{"formula": "NaNO₂", "sg": "Imm2", "measured": "bulk modulus = 21.9 GPa (single crystal, X-ray diffraction in a diamond anvil cell)", "xc": "vdW-DF-cx, Reuss's bound, as under hydrostatic pressure", "K0 [GPa]": 23}
{"formula": "LaAsTe", "sg": "Pnma", "xc": "r2SCAN+rVV10", "K0 [GPa]": 64}
{"formula": "In₄ScLa₃", "sg": "P4/mmm", "xc": "r²SCAN", "K0 [GPa]": 55}
{"formula": "Al₄CoFeY₂", "sg": "Amm2", "xc": "r²SCAN", "K0 [GPa]": 89}